Compound; Space group; Case; measured; Method; Mean atomic volume [Å³ per atom]
TiLi2P2; #164; -; -; r²SCAN; 15.5
Ga4GeS4; #82; -; -; r2SCAN+rVV10; 21.8
Lu2S3; Pnma; -; -; r2SCAN+rVV10; 20.0
Na4SnO3; Cc; -; -; r2SCAN+rVV10; 16.3
Mn2YB2; #139; spin-unpolarized; -; r²SCAN; 11.9
Mn5CuNa4O10; #2; -; -; r²SCAN; 10.6
RhMg2Sr2; #129; -; -; r²SCAN; 34.8
U3Ag4O10; #65; -; -; r2SCAN+U; 16.4
TaNbIr6; Fm-3m; -; -; GGA-PBEsol; 14.6
CCl4; #217; -; -; r2SCAN+D4; 27.8
ScDyGe; #139; -; -; r²SCAN; 23.1
RbCs3Br4; #229; -; -; r2SCAN+rVV10; 37.6
InMg5; #164; -; -; r²SCAN; 23.0
B1 ScN; -; -; volume 10.94 Å³/atom (diffraction); RPBE; 11.8
Y2AsTeS2; #115; -; -; r2SCAN+rVV10; 22.2
ZrSeS; #156; -; -; r²SCAN; 25.4
Ti5Ni4In; P4/m; -; -; r²SCAN; 14.5
fluorite-type MgF2; -; -; MgF2 (P42/mnm): volume 10.87 Å³/atom (diffraction); PET-MAD-S 1.6 (machine-learned potential); 9.9
Ba2In2O5; Ima2; -; volume 16.97 Å³/atom (diffraction); r²SCAN; 17.0
FeH(OH)F2·H2O; #12; -; -; r2SCAN+rVV10; 8.2
Mo2NbTa; #225; -; -; MACE-MPA-0 (machine-learned potential); 16.9
HfO5Cl2; #24; -; -; r²SCAN; 16.3
IrK4O5; #79; -; -; r²SCAN; 17.4
β-AlCo; -; under 5 GPa pressure; -; GGA-PBEsol; 11.0
WMoCV; #156; -; -; LDA; 12.5
fcc Ir; #225; -; volume 14.15 Å³/atom (diffraction); TPSS; 14.3
ZrY2CaO6; #146; -; -; GGA-PBEsol; 13.8
VRuLa2O6; #123; under 5 GPa pressure; -; GGA-PBE; 12.0
FeSr2TeO6; #14; -; -; r2SCAN+U; 12.8
Ir2SrAs2; #139; -; -; r²SCAN; 20.2
2H-ZnS; -; (0001)-plane biaxial strain: +2.25%; unstrained ZnS (P63mc): volume 19.81 Å³/atom (diffraction); PET-OMat-S (machine-learned potential); 20.9
BiPbCsF6; #156; -; -; r²SCAN; 19.3